Reported measurements

composition	unit cell volume (measured) [Å³]
ScAlGe (Cmcm, 12 atoms per cell, cell quoted from ICSD entry 608009)	216
NbFe2 (C14, P63/mmc, 12 atoms per cell)	160
NbSeCl3 (P2/c, 20 atoms per cell, 293 K, diffraction)	501
NaGe3P3 (Pmc21, Z = 2, 93 K, diffraction)	315